formula, source, conventional cell volume
"Ce6P17Pd6 (I-43m, Z = 2, diffraction)", lab-measured, "1105 Å³, or 19.05 Å³ per atom"
"Dy (hcp, P63/mmc, 2 atoms per cell)", lab-measured, "63.07 Å³, or 31.54 Å³ per atom"
"LaMnO3 (R-3c, hexagonal axes, 30 atoms per cell, powder XRD)", lab-measured, "353 Å³, or 11.77 Å³ per atom"
"CaBPO5 (P3121, 24 atoms per cell, powder X-ray diffraction)", lab-measured, "256 Å³, or 10.67 Å³ per atom"
"TiO2 (P21/c, Z = 4, diffraction)", lab-measured, "104.2 Å³, or 8.68 Å³ per atom"
"Co21Sb2B6 (Cr23C6 type (tau), Fm-3m, 116 atoms per cell)", lab-measured, "1189 Å³, or 10.25 Å³ per atom"
"LuMnO3 (hexagonal, P63cm, 30 atoms per cell, 298 K, synchrotron powder XRD)", lab-measured, "360.6 Å³, or 12.02 Å³ per atom"
"K2HgO2 (I4/mmm, 10 atoms per cell, diffraction)", lab-measured, "214.7 Å³, or 21.47 Å³ per atom"
"Rb2LiLaB2O6 (P21/c, Z = 4, 296 K, diffraction)", lab-measured, "721.4 Å³, or 15.03 Å³ per atom"
"Ba4In2Te2Se5 (P4/mbm, 26 atoms per cell, X-ray diffraction at room temperature)", lab-measured, "836.5 Å³, or 32.17 Å³ per atom"
"PrFeO3 (Pnma, Z = 4, diffraction)", lab-measured, "238.1 Å³, or 11.90 Å³ per atom"
"Na2MgGaF7 (Imma, 44 atoms per cell, powder)", lab-measured, "539.8 Å³, or 12.27 Å³ per atom"